tetragonal Mo2N(100)/cubic K2Se(110) interface by r2SCAN+rVV10 => closest atomic contact across the interface 2.57 angstrom, dipole potential step across the interface 2.43 eV
Bi3SbO7 (P-1), electrons by r2SCAN+SOC => highest power factor normalised by the relaxation time at 300 K 8.1 ×10¹⁰ W/(m K² s), highest power factor normalised by the relaxation time at 600 K 17 ×10¹⁰ W/(m K² s), highest power factor normalised by the relaxation time at 900 K 22 ×10¹⁰ W/(m K² s)
hexagonal Zr5CoPb3 (P63/mcm, hexagonal) by r²SCAN => shear modulus 57.7 GPa, tensile modulus 146 GPa, transverse contraction ratio 0.27, theoretical density 9.59 g/cc, inverse volume compressibility 106 GPa, universal anisotropy index A^U 0.06
rhombohedral CdIn2SiO6 (R3, rhombohedral) by r²SCAN => lowest zone-center optical phonon frequency (negative if imaginary) 103.4 cm-1, average ε_∞ 4.196, orientationally averaged refractive index in the long-wavelength limit 2.049, Δn (n_e − n_o) -0.056
monoclinic TaCoRh (C2/m, monoclinic) by r²SCAN => lowest zone-center optical phonon frequency (negative if imaginary) 109.4 cm-1
tetragonal Cs2MoOBr5 (100) (I4mm, tetragonal), 11.2 Å film by HSE06 => surface ionisation energy 6.68 eV
tetragonal BaVNiP2 (I-4m2, tetragonal), +0.8% biaxial strain in the (110) plane by r²SCAN => electronic density of states near the Fermi level (within about 0.2 eV) 0.344 states/eV per atom, spin polarization near the Fermi level 53.61 %, maximum local spin moment 1.281 Bohr magnetons, ΔE vs. the undeformed cell 1.223 meV/atom, half-trace of the in-plane stress tensor (compression negative) 1.226 GPa
K2PbP4O12 (I-4) by r²SCAN (remark: signs depend on the cell's orientation) => electronic contribution to the Pockels coefficient r13 0.03 pm/V, electronic contribution to the Pockels coefficient r63 0.13 pm/V, electronic contribution to the Pockels coefficient r41 0.13 pm/V, electronic contribution to the Pockels coefficient r51 0.03 pm/V
orthorhombic HfGaSi (Imma, orthorhombic) by HSE06 => volume 16.2 A^3/atom
V2AlC MAX phase by r²SCAN => volumetric expansion from zero-point vibrations relative to the static lattice 0.67 % of volume, equilibrium volume at 300 K 11.94 A^3/atom, mass density at 300 K 4.90 g/cc, static-lattice bulk modulus 185 GPa, 0 K bulk modulus 181 GPa, 300 K bulk modulus 178 GPa; vs experiment: density 4.81 g/cm³ (polycrystal), bulk modulus 201 GPa (powder, synchrotron X-ray diffraction in diamond-anvil cell)
tetragonal RbNaS (P4/nmm, tetragonal), platinum at the sodium position (Pt_Na), 1 in 8 by PBEsol => total magnetization of the cell 0.999 Bohr magnetons, maximum local spin moment 0.457 Bohr magnetons
Tl2U3WO12 (P-1) by r2SCAN+U => density-of-states mass of conduction electrons 29 m₀, 300 K effective density of conduction-band states N_C 3.8e+21 per cm³, energy separation to the next conduction band of the same spin 0.00 eV, m_dh* 26 m₀, effective density of states for holes at T = 300 K 3.4e+21 per cm³, VB1–VB2 splitting in the spin channel of the VBM 0.02 eV
Sr3Co(CN)3 (P63/m) by r2SCAN+SOC (remark: The undoped crystal's own electrons and holes change the coefficient by 10 μV/K or more up to 10¹⁸ per cm³ at 900 K, and the second set's often at heavier doping and lower temperature too. Those values hang on the gap, and on giving electrons and holes the same relaxation time. r2SCAN usually makes a gap too narrow. HSE06 gives these bands a gap of 1.68 eV) => ratio of electrical conductivity to relaxation time at 900 K without doping 0.0065 ×10¹⁸ per Ω m s
tetragonal AgHg2AlS4 (I-42m, tetragonal), zinc at the silver position (Zn_Ag), 1 in 5 by PBEsol => substitution energy -0.35 eV
orthorhombic Sr3O2F (Cmcm, orthorhombic) by r²SCAN => VLT (10 nm film) 93 %, width of the hyperbolic frequency range 0.81 eV, average imaginary part of the interband relative permittivity (800–2500 nm) 3.6
orthorhombic SrSnO3 (Imma, orthorhombic) by r²SCAN => mean atoms-in-molecules (AIM) basin volume for Sr 16.1 Å^3, mean atoms-in-molecules (AIM) basin volume for Sn 9.5 Å^3, mean atoms-in-molecules (AIM) basin volume for O 13.6 Å^3
cubic BaPu2O4 (Fd-3m, cubic) by r2SCAN+U => n(Ba 5p) per atom summed over filled states 5.8, normalized first moment of the occupied Ba 5p projected density of states about the VBM -13.58 eV, n(Pu 6d) per atom summed over filled states 1.2, normalized first moment of the occupied Pu 6d projected density of states about the VBM -4.75 eV, n(Pu 5f) per atom summed over filled states 5.2, normalized first moment of the occupied Pu 5f projected density of states about the VBM -1.04 eV
c-In2O3, molybdenum–hafnium complex (Mo_In–Hf_In) by PBE0 => complex binding energy for (Hf_In–Mo_In) (q = +3) formed from Hf_In (q = +1) + Mo_In (q = +2) (positive = bound) -0.64 eV, complex binding energy for (Hf_In–Mo_In) (q = +2) formed from Hf_In (q = +1) + Mo_In (q = +1) (positive = bound) -0.30 eV
monoclinic V5W2Mo4 (C2/m, monoclinic) by r²SCAN => bare intraband plasma frequency ħω_p 6.13 eV, smallest principal Drude plasma energy ħω_p 5.59 eV, position of the lowest plasmon resonance 11.40 eV, LSPR quality factor −ε′/ε″ (λ = 633 nm) 0.06, opaque-surface solar absorptance α_sol 34 %, VLT (10 nm film) 16 %
monoclinic Mg2Au4Sn (C2/m, monoclinic), neutral magnesium on the tin site (Mg_Sn), 42-atom cell, from the pure elements by r2SCAN+SOC (remark: doubtful: it includes the strain energy of another functional's geometry) => formation energy -1.35 eV
tetragonal NbIrCo2 (P4/mmm, tetragonal), -1.6% biaxial strain in the (110) plane by PET-OMat-S (machine-learned potential) => lowest zone-center optical phonon frequency (negative if imaginary) 147.1 cm-1
Mg3HgS4 (P-43m), S vacancy, in the growth that favours it most by r2SCAN with HSE06 band edges (remark: further charges may be stable) => formation energy E_f of the defect with charge +2 for a Fermi level at the top of the valence band -0.50 eV, formation energy E_f of the defect with charge +1 for a Fermi level at the top of the valence band 1.45 eV, formation energy E_f of the defect with charge 0 for a Fermi level at the top of the valence band 2.42 eV
orthorhombic BaTi6O11 (Cmc21, orthorhombic) by r2SCAN+U => formation energy per atom -3.24 eV per atom
elpasolite Rb2NaYF6 (Fm-3m), holes by HSE06+SOC (remark: The holes are so heavy that they may hop rather than move in bands, which the calculation assumes) => 300 K Seebeck coefficient when doped to 1e+18 carriers per cubic centimeter 831 uV/K, 300 K Seebeck coefficient when doped to 1e+19 carriers per cubic centimeter 633 uV/K, 300 K Seebeck coefficient when doped to 1e+20 carriers per cubic centimeter 434 uV/K, 300 K Seebeck coefficient when doped to 1e+21 carriers per cubic centimeter 235 uV/K
orthorhombic La3AsS6 (Cmc21, orthorhombic), holes by r2SCAN+SOC => highest power factor normalised by the relaxation time at 300 K 10 ×10¹⁰ W/(m K² s), highest power factor normalised by the relaxation time at 600 K 14 ×10¹⁰ W/(m K² s), highest power factor normalised by the relaxation time at 900 K 14 ×10¹⁰ W/(m K² s)
orthorhombic TaSbO5 (Pmc21, orthorhombic) by r²SCAN => CBM effective mass 0.50 m₀
tetragonal NbV2Ir (P42/mmc, tetragonal) by r²SCAN => interband ε_2 at 0.5 eV 84, interband ε_2 at 0.75 eV 87, interband ε_2 at 1 eV 59, interband ε_2 at 1.25 eV 51, interband ε_2 at 1.5 eV 49, interband ε_2 at 2 eV 39
body-centered cubic Na, -0.75% biaxial strain in the (111) plane by HISS (remark: doubtful: the k-mesh, or the interpolation on it, may be too coarse) => ΔE vs. the undeformed cell 0.251 meV/atom
tetragonal Mo4Cr (I4/m, tetragonal) by r²SCAN => density of electronic states at ε_F 0.40 per eV per atom
largely disordered Tl3Ag on an a-ZrO2 substrate by r²SCAN (remark: a learned potential made the glass) => work function Φ of the detached electrode 3.565 eV, unrelaxed work of adhesion 0.260 J/m²
perovskite CaIrO3 by r²SCAN => phonon band centre 336 cm-1, Debye characteristic temperature from the first moment of the phonon spectrum 645 K, widest gap in the phonon density of states 6 cm-1, zero-point energy (ZPE) 62.6 meV/atom, c_V(298 K) 0.350 J/g·K; vs experiment: CaIrO3 (Cmcm): Debye temperature 433 K (polycrystal, calorimetric, Cp/T against T^2 below 14 K)
monoclinic CsLiF2 (C2/c, monoclinic), electrons by r2SCAN+SOC => highest power factor normalised by the relaxation time at 300 K 2.9 ×10¹⁰ W/(m K² s), highest power factor normalised by the relaxation time at 600 K 8.0 ×10¹⁰ W/(m K² s), highest power factor normalised by the relaxation time at 900 K 14 ×10¹⁰ W/(m K² s)